Calculated properties

At the r2SCAN+SOC level, Ag₃Sc(AsO₄)₂ (C2/m) (remark: The undoped crystal's own electrons and holes change the coefficient by 10 μV/K or more up to 10¹⁸ per cm³ at 900 K, and the second set's often at heavier doping and lower temperature too. Those values hang on the gap, and on giving electrons and holes the same relaxation time. r2SCAN usually makes a gap too narrow. HSE06 gives these bands a gap of 2.61 eV; The holes are so heavy that they may hop rather than move in bands, which the calculation assumes) shows a undoped Seebeck coefficient (900 K) of -732 μV/K.
According to r2SCAN, NaBi(SeO₄)₂ (C2/m) has an elastic constant (C46) of 1.3 GPa.
According to HSE06, the (210) face of perovskite KNiF₃ (Pm-3m) (top layer a half layer of KF, then NiF₂, from the bulk band edges) has a surface ionization energy of 7.14 eV.
Measurements on Fe4(PO4)3(OH)3 (C2/c) find a volume of 10.47 Å³/atom (diffraction). At the r2SCAN+U level, Fe₄(PO₄)₃(OH)₃ (C2/c) shows a volume of 10.6 Å³ per atom.
According to r2SCAN+rVV10, InSn₂Bi intermetallic (I-42d) has a mean Bader basin volume (In) of 31.9 Å³, a mean Bader basin volume (Sn) of 36.6 Å³ and a mean Bader basin volume (Bi) of 42.2 Å³.
At the HSE12+SOC level, Mo₃Ta₂NbC₆ (molybdenum tantalum niobium carbide) (P-3m1) shows a density of states within about 0.4 eV of the Fermi level of 0.334 states/eV per atom.
At the MS1 level, BaSrHf2O6 (Fm-3m) shows a volume of 14.2 Å³ per atom.
At the r2SCAN shifted to the HSE06 gap level, Ag₂V₂O₇ (silver vanadium oxide) (C2/c) shows a theoretical onset above band gap of 0.12 eV, an onset of direct absorption at 10 per μm of 2.06 eV and an efficiency of an ideal solar cell 0.5 μm thick by direct absorption of 20.0 %.
According to r2SCAN+rVV10, Zn2AsN3 (Cmc21) has an energy above competing phases of -41 meV/atom.
According to r2SCAN+SOC, negative charge carriers (e⁻) in melilite-type Sr₂ZnGe₂O₇ has a highest power factor over relaxation time (300 K) of 2.6 ×10¹⁰ W/(m K² s), a highest power factor over relaxation time (600 K) of 7.2 ×10¹⁰ W/(m K² s) and a highest power factor over relaxation time (900 K) of 13 ×10¹⁰ W/(m K² s).
At the r2SCAN level, LaZnAsN (P6₃mc) shows a volume of 20.4 Å³ per atom.
According to r2SCAN, η-Ti₃N₂ has an absorption of a small sphere in water (400 to 700 nm) of 19 μm²/μm³ and an absorption of a small sphere in water (700 to 1350 nm) of 4.5 μm²/μm³.